Computed values

Task: estimate the r²SCAN result for Zr$_{4}$TaFe$_{5}$ in P4/mmm, tetragonal.
Answer: logarithmic derivative of the magnetic moment with respect to volume 2.42 and incompressibility K 147 GPa

Q: What does r²SCAN give for Mg$_{2}$HfFeRh$_{4}$ in P4/mmm, tetragonal?
A: The logarithmic derivative of the magnetic moment with respect to volume is 0.40 and the incompressibility K is 171 GPa.

Task: estimate the r²SCAN result for YSc$_{2}$S$_{2}$ in R-3m, rhombohedral.
Answer: logarithmic derivative of the magnetic moment with respect to volume -1.58 and incompressibility K 82.6 GPa

Task: estimate the r²SCAN result for L12 Ti$_{3}$Al.
Answer: logarithmic derivative of the magnetic moment with respect to volume 7.23 and incompressibility K 108 GPa
In experiments on Ti3Al (P63/mmc), the bulk modulus is 113 GPa.

Q: What does r²SCAN+U give for AgNiPdO$_{4}$ in Imma, orthorhombic?
A: The logarithmic derivative of the magnetic moment with respect to volume is 1.50 and the incompressibility K is 146 GPa.

Task: estimate the r²SCAN+rVV10 result for CrP2S7 in C2.
Answer: logarithmic derivative of the magnetic moment with respect to volume 0.28 and incompressibility K 16.5 GPa

Q: What does r²SCAN give for Sc$_{2}$CrC$_{3}$ in Pbam, orthorhombic?
A: The logarithmic derivative of the magnetic moment with respect to volume is 4.83 and the incompressibility K is 177 GPa.

Q: What does r²SCAN give for ZrNbZn$_{4}$ in F-43m, cubic?
A: The logarithmic derivative of the magnetic moment with respect to volume is 1.18 and the incompressibility K is 131 GPa.

Q: What does r²SCAN+U give for CaCo(PO4)2 in C2/m?
A: The logarithmic derivative of the magnetic moment with respect to volume is 1.83 and the incompressibility K is 55.5 GPa.

Task: estimate the r²SCAN result for Ba2NdIrO6 in Fm-3m (remark: 4f moments left out).
Answer: logarithmic derivative of the magnetic moment with respect to volume 0.08 and incompressibility K 145 GPa

Task: estimate the r²SCAN result for V$_{3}$Ir$_{5}$ in Cmmm, orthorhombic.
Answer: logarithmic derivative of the magnetic moment with respect to volume 3.73 and incompressibility K 310 GPa

Task: estimate the r²SCAN result for NbCrMnAl in F-43m, cubic.
Answer: logarithmic derivative of the magnetic moment with respect to volume 1.03 and incompressibility K 175 GPa

Task: estimate the r²SCAN+U result for Mn$_{3}$Fe(PO$_{4}$)$_{6}$ in R3, rhombohedral.
Answer: logarithmic derivative of the magnetic moment with respect to volume 0.88 and incompressibility K 62.2 GPa

Task: estimate the r²SCAN result for ordered Zr$_{0.2}$Ti$_{0.8}$Co in P4/mmm, tetragonal.
Answer: logarithmic derivative of the magnetic moment with respect to volume 1.93 and incompressibility K 153 GPa

Task: estimate the r²SCAN result for Hf$_{2}$Zr$_{6}$Co$_{3}$Au in C222, orthorhombic.
Answer: logarithmic derivative of the magnetic moment with respect to volume 9.26 and incompressibility K 102 GPa

Task: estimate the r²SCAN result for CoRuRh$_{2}$ in P4/mmm, tetragonal.
Answer: logarithmic derivative of the magnetic moment with respect to volume 0.42 and incompressibility K 254 GPa

Q: What does r²SCAN give for ScCo$_{2}$In in Pmma, orthorhombic?
A: The logarithmic derivative of the magnetic moment with respect to volume is 0.55 and the incompressibility K is 105 GPa.

Q: What does r²SCAN give for MgV$_{4}$Ir$_{5}$ in P4/mmm, tetragonal?
A: The logarithmic derivative of the magnetic moment with respect to volume is 3.65 and the incompressibility K is 232 GPa.

Task: estimate the r²SCAN result for ordered Cr$_{2}$In$_{0.5}$Ga$_{0.5}$N in P-6m2, hexagonal.
Answer: logarithmic derivative of the magnetic moment with respect to volume 0.92 and incompressibility K 137 GPa

Task: estimate the r²SCAN result for ScZr$_{2}$Ag in P4mm, tetragonal.
Answer: logarithmic derivative of the magnetic moment with respect to volume 1.25 and incompressibility K 86.7 GPa

Q: What does r²SCAN give for MgFeRh$_{4}$Zn$_{2}$ in P4/mmm, tetragonal?
A: The logarithmic derivative of the magnetic moment with respect to volume is 0.64 and the incompressibility K is 179 GPa.

Task: estimate the r²SCAN result for Ag$_{3}$IrF$_{8}$ in C2, monoclinic.
Answer: logarithmic derivative of the magnetic moment with respect to volume 0.22 and incompressibility K 28.1 GPa

Task: estimate the r²SCAN result for MnPt$_{6}$Al in P4/mmm, tetragonal.
Answer: logarithmic derivative of the magnetic moment with respect to volume 0.53 and incompressibility K 236 GPa

Task: estimate the r²SCAN result for ZrFeSb in P6$_{3}$mc, hexagonal.
Answer: logarithmic derivative of the magnetic moment with respect to volume 1.34 and incompressibility K 107 GPa

Task: estimate the r²SCAN result for ZrMn$_{2}$CP in Cmcm, orthorhombic.
Answer: logarithmic derivative of the magnetic moment with respect to volume 4.07

Q: What does r²SCAN give for hexagonal Cr1 Ir6 Ti1 in P-6m2?
A: The logarithmic derivative of the magnetic moment with respect to volume is 3.71 and the incompressibility K is 306 GPa.

Task: estimate the r²SCAN result for Ti$_{6}$MnIn$_{2}$ in P-62m, hexagonal.
Answer: logarithmic derivative of the magnetic moment with respect to volume 2.93 and incompressibility K 98.4 GPa

Q: What does r²SCAN give for AgNiS$_{2}$ in R-3m, rhombohedral?
A: The logarithmic derivative of the magnetic moment with respect to volume is 0.88 and the incompressibility K is 78.4 GPa.

Q: What does r²SCAN give for Fe$_{4}$CoB$_{2}$P in I4/mcm, tetragonal?
A: The logarithmic derivative of the magnetic moment with respect to volume is 1.48 and the incompressibility K is 206 GPa.

Task: estimate the r²SCAN+rVV10 result for La$_{2}$ZnP in Cmcm, orthorhombic.
Answer: logarithmic derivative of the magnetic moment with respect to volume 0.52 and incompressibility K 58.7 GPa

Task: estimate the r²SCAN+U result for Fe3TiO6 in P1.
Answer: logarithmic derivative of the magnetic moment with respect to volume 0.10 and incompressibility K 200 GPa

Q: What does r²SCAN give for TiTaCrMn in F-43m, cubic?
A: The logarithmic derivative of the magnetic moment with respect to volume is 3.24 and the incompressibility K is 173 GPa.